DFT results

Crystal & Symmetry & Case & Functional & Remark & Top optical phonon [cm-1] & observed \\
\hline
α-cristobalite SiO2 & - & - & PBEsol & without LO-TO splitting & 1184 & highest zone-centre phonon = 1196 cm⁻¹ (powder, infrared spectroscopy) \\
SrCuGaSi2 & I-4m2 & - & MACE-MPA-0 (machine-learned potential) & without LO-TO splitting & 347 & - \\
monoclinic Ir2Rh2Cu & Cm, #8 & pressure: 20 GPa & HSE06 & without LO-TO splitting & 264 & - \\
orthorhombic Cu3Co4Ni5 & Pmm2, #25 & - & PET-OMat-S (machine-learned potential) & without LO-TO splitting & 275 & - \\
cubic perovskite AgNbO3 & - & - & r2SCAN & has imaginary modes; without LO-TO splitting & 500 & - \\
Ag2CdPbS2Se2 & Fmm2 & +1.2% shear strain between [100] and [010] & PBEsol & without LO-TO splitting & 265 & - \\
BaAgAuSiTe4 & C2 & - & r²SCAN+rVV10 & without LO-TO splitting & 359 & - \\
tetragonal Ba2Ca2As2O & I4/mmm, #139 & - & r2SCAN & without LO-TO splitting & 323 & - \\
tetragonal Pb2Fe2OS2F2 & I4/mmm, #139 & in the Ba2Fe2OS2F2 lattice & PET-OMat-S (machine-learned potential) & without LO-TO splitting & 426 & - \\
Ba3Fe2PbSe9 & P-3m1 & - & PBEsol & without LO-TO splitting & 207 & - \\
monoclinic Sc4CN & P2/m, #10 & - & PBEsol & without LO-TO splitting & 567 & - \\
monoclinic Pd2Au3In2 & C2/m, #12 & - & HSE06 & without LO-TO splitting & 162 & - \\
tetragonal K2BaTa2O7 & I4/mmm, #139 & in the K2SrTa2O7 lattice & r²SCAN+D3(BJ) & without LO-TO splitting & 834 & - \\
half-Heusler TiPtGe & - & under uniaxial strain of +2% in the [001] direction & r2SCAN & without LO-TO splitting & 249 & - \\
hexagonal HfNi7 & P-6m2, #187 & - & PET-OMat-S (machine-learned potential) & without LO-TO splitting & 266 & - \\
cubic ScRu3C & Pm-3m, #221 & - & r2SCAN & without LO-TO splitting & 520 & - \\
orthorhombic SiS2 & C2221, #20 & - & r2SCAN & without LO-TO splitting & 564 & SiS2 (bulk chain structure of edge-sharing tetrahedra, Ibam): highest zone-centre phonon = 630 cm⁻¹ (Raman) \\
rhombohedral CsBrF6 & R-3m, #166 & biaxially strained by +2.25% in the (11-20) plane, cell otherwise fixed & PET-OMat-S+D3(BJ) (machine-learned potential) & without LO-TO splitting & 533 & unstrained CsBrF6 (R-3): highest zone-centre phonon = 562 cm⁻¹ (powder, Raman) \\
orthorhombic LiMnO4 & Cmcm, #63 & - & r2SCAN & without LO-TO splitting & 1019 & - \\
triclinic BaZnSn2F8 & P-1, #2 & - & r²SCAN+rVV10 & without LO-TO splitting & 439 & - \\
TaNiGa & P-62m & - & PBEsol & without LO-TO splitting & 292 & - \\
trigonal MgPb3Sn2Se6 & P3m1, #156 & +5.4% [11-20]/[1-100] shear strain & PET-OMAD-S (machine-learned potential) & without LO-TO splitting & 247 & - \\
monoclinic Sr2InMoO6 & P21/c, #14 & - & r²SCAN+U & without LO-TO splitting & 784 & - \\
trigonal LaMgAg2In2 & P-3m1, #164 & - & PET-MAD-S 1.6 (machine-learned potential) & without LO-TO splitting & 184 & - \\